{"formula": "rhombohedral Y6WO12", "sg": "R-3", "xc": "r²SCAN", "mean linear expansion coefficient α at 1000 K [ppm/°C]": 9.7, "mean linear expansion coefficient α at 1300 K [ppm/°C]": 9.8}
{"formula": "rutile GeO2", "sg": "P42/mnm", "xc": "r²SCAN", "mean linear expansion coefficient α at 100 K [ppm/°C]": 1.5, "mean linear expansion coefficient α at 200 K [ppm/°C]": 3.9, "mean linear expansion coefficient α at 300 K [ppm/°C]": 5.4, "mean linear expansion coefficient α at 400 K [ppm/°C]": 6.3, "mean linear expansion coefficient α at 500 K [ppm/°C]": 6.9, "mean linear expansion coefficient α at 700 K [ppm/°C]": 7.4, "lab value": "linear thermal expansion coefficient = 4.51 10⁻⁶/K (tetragonal, 300 K, directional average)"}
{"formula": "cubic TiW", "sg": "Fd-3m", "xc": "r²SCAN", "mean linear expansion coefficient α at 1000 K [ppm/°C]": 4.4, "mean linear expansion coefficient α at 1300 K [ppm/°C]": 4.3}
{"formula": "triclinic Y2SiO4(CO3)", "sg": "P-1", "xc": "r²SCAN", "mean linear expansion coefficient α at 100 K [ppm/°C]": 2.9, "mean linear expansion coefficient α at 200 K [ppm/°C]": 5.6, "mean linear expansion coefficient α at 300 K [ppm/°C]": 6.8, "mean linear expansion coefficient α at 400 K [ppm/°C]": 7.5, "mean linear expansion coefficient α at 500 K [ppm/°C]": 7.9, "mean linear expansion coefficient α at 700 K [ppm/°C]": 8.4}
{"formula": "zinc-blende CdS", "sg": "F-43m", "xc": "r²SCAN", "mean linear expansion coefficient α at 100 K [ppm/°C]": 0.0, "mean linear expansion coefficient α at 200 K [ppm/°C]": 3.1, "mean linear expansion coefficient α at 300 K [ppm/°C]": 4.0, "mean linear expansion coefficient α at 400 K [ppm/°C]": 4.4, "mean linear expansion coefficient α at 500 K [ppm/°C]": 4.6, "mean linear expansion coefficient α at 700 K [ppm/°C]": 4.8, "lab value": "CdS (hexagonal, P63mc): linear thermal expansion coefficient = 4 10⁻⁶/K (300 K)"}
{"formula": "ScAlO3 perovskite", "sg": "Pnma", "xc": "r²SCAN", "mean linear expansion coefficient α at 100 K [ppm/°C]": 1.9, "mean linear expansion coefficient α at 200 K [ppm/°C]": 5.2, "mean linear expansion coefficient α at 300 K [ppm/°C]": 7.2, "mean linear expansion coefficient α at 400 K [ppm/°C]": 8.2, "mean linear expansion coefficient α at 500 K [ppm/°C]": 8.8, "mean linear expansion coefficient α at 700 K [ppm/°C]": 9.4, "lab value": "linear thermal expansion coefficient = 9 10⁻⁶/K (283 to 1373 K, high-temperature X-ray powder diffraction)"}